DFT results

DD-RSH-CAM with spin-orbit coupling run on NaCdBS3 (Cc) finished: calculated VBM–CBM gap = 4.45 eV
HSE run on AgSbSn₂Te₄ (P2/m) finished: calculated VBM–CBM gap = 0.00 eV
HSE run on Ga₄HgSb₄Te (R3m) finished: calculated VBM–CBM gap = 0.57 eV
LDA run on BNb₂Si (P6₃/mmc) finished: calculated VBM–CBM gap = 0.00 eV
PBE0 run on orpiment (As₂S₃) finished: calculated VBM–CBM gap = 3.83 eV [observed: band gap = 2.6 eV (monoclinic)]
r²SCAN+rVV10 run on MgAgBi (Pnma) finished: calculated VBM–CBM gap = 0.00 eV
r²SCAN run on CaO₂ (P4₂/mnm) finished: calculated VBM–CBM gap = 3.87 eV
r²SCAN run on Li₃O₈PdTl₃ (R3̄m) finished: calculated VBM–CBM gap = 1.40 eV
HSE run on C₁₂H₁₄N₆O (Cc) finished: calculated VBM–CBM gap = 5.73 eV
HSE run on ordered Cd₀.₅Zn₀.₅S (P4̄m2) finished: calculated VBM–CBM gap = 2.55 eV
HSE06+D3 run on InSeCl (Pnnm) finished: calculated VBM–CBM gap = 2.73 eV
HSEsol run on Zn15Ti16RuO48 (R3) finished: calculated VBM–CBM gap = 2.55 eV
r²SCAN+rVV10 run on AlBi₂Nd (Pm) (remark: 4f levels left out) finished: calculated VBM–CBM gap = 0.00 eV
TM run on CrB-type SiZr finished: calculated VBM–CBM gap = 0.00 eV [observed: SiZr (phase not stated): band gap = 0 eV (metallic, no gap)]
r²SCAN+rVV10 run on HfSnSe4 (P-3m1), +1% biaxial strain in the (0001) plane finished: calculated VBM–CBM gap = 0.72 eV
GGA-PBEsol run on 2H delafossite AgAlO₂, sheared by +2.25% between the [0001] and [112̄0] axes finished: calculated VBM–CBM gap = 1.53 eV [observed: unstrained AgAlO2 (Pna21): band gap = 2.83 eV]
PBEsol+D3(BJ) run on ZnTe (P6422), -2.4% uniaxial strain along [1-100] finished: calculated VBM–CBM gap = 0.50 eV [observed: unstrained ZnTe (sphalerite, F-43m): band gap = 2.25 eV (at Γ)]
HSE run on Br₄NaU (C2/m) finished: calculated VBM–CBM gap = 2.01 eV
HSE run on Y2Au2Sn (P42/mnm) finished: calculated VBM–CBM gap = 0.00 eV
HSE run on Y3In3TiSe8 (R-3m) finished: calculated VBM–CBM gap = 0.00 eV
r²SCANh run on alpha-HgS, +1.5% (112̄0) biaxial strain, out-of-plane dimension fixed finished: calculated VBM–CBM gap = 2.60 eV [observed: unstrained HgS (α (cinnabar, hexagonal), P3121): band gap = 2.0 eV]
HSE run on Sn0.879Zr0.121Se2 (P-3m1), random alloy finished: calculated VBM–CBM gap = 1.08 eV
HSE run on Au₂BaGeTe₄ (I222), (010) surface plane, t_film = 11.9 Å finished: calculated VBM–CBM gap = 1.40 eV
HSE06+D3(BJ) run on Te₂Zr (R3̄m), nanosheet, 2-layer-thick film finished: calculated VBM–CBM gap = 0.00 eV